Simulation summary

crystal  space group  case  functional  remark  cell volume per atom [Å^3/atom]  experiment
LaNi5Sn2  Immm, no. 71  -  r2SCAN  -  16.6  -
Y2CoRu3P4  C222, no. 21  -  HSE06  -  14.8  -
Ag8In3Sn  R3m, no. 160  [0001] axis strained uniaxially by +2%  r2SCAN  -  20.3  -
Hf2ZrTi3N6  C2/m, no. 12  -  HSE06  -  10.5  -
Ga4Al2PAs5  R3, no. 146  -  PBEsol  -  22.3  -
CaAg(SeO3)2  C2/c, no. 15  -  r2SCAN  -  15.0  -
TiNbSi4  F222, no. 22  -  PBEsol  -  14.1  -
Mg2TaN3  Cmc21, no. 36  -  r2SCAN  -  13.2  -
BaSrScNbO6  Cm, no. 8  -  PBEsol  -  13.3  -
Mg2ZrPd  P4/mmm  -  SevenNet-0 (machine-learned potential)  doubtful: it relaxed to a cell whose proportions differ from the given one's by over 8%  18.9  -
BaIrO3  Pm-3m, no. 221  -  r2SCANh  -  12.9  volume 13.79 Å³/atom (diffraction)
In2Ga3NAs4  R3m, no. 160  ε_biax = +3% in the (0001) plane  HSE06  -  23.4  -
α-B  -  ε_biax = +1.6% in the (11-20) plane  PBEsol  -  7.3  unstrained B (R-3m): volume 7.32 Å³/atom (diffraction)
SmOs2Si2  I4/mmm  -  r2SCAN  -  17.1  -
Ti2NbCu12  I4/m, no. 87  at 15 gigapascals  HSE06  -  11.8  -
Sc6N2S  C2/m  -  r2SCAN  -  17.7  -
Nb4C3  R-3m, no. 166  -  LDA  -  12.0  -
Cs2YbCl4  I4/mmm, no. 139  -  SevenNet-0+D3(BJ) (machine-learned potential)  -  35.0  -
CaMg2(CO3)3  Cc, no. 9  -  r2SCAN  -  10.5  -
Fe2Pt3  Fdd2, no. 43  -  r2SCAN  -  14.5  -
antiferroelectric NaCN  Pmmn  -  r2SCAN  -  15.7  -
Ba2RhAs  Amm2  -  r2SCAN+rVV10  -  29.8  -
CaY2Po4  P2/c, no. 13  -  r2SCAN+rVV10  -  36.6  -
InMnVH6  P312  -  PBEsol  -  9.9  -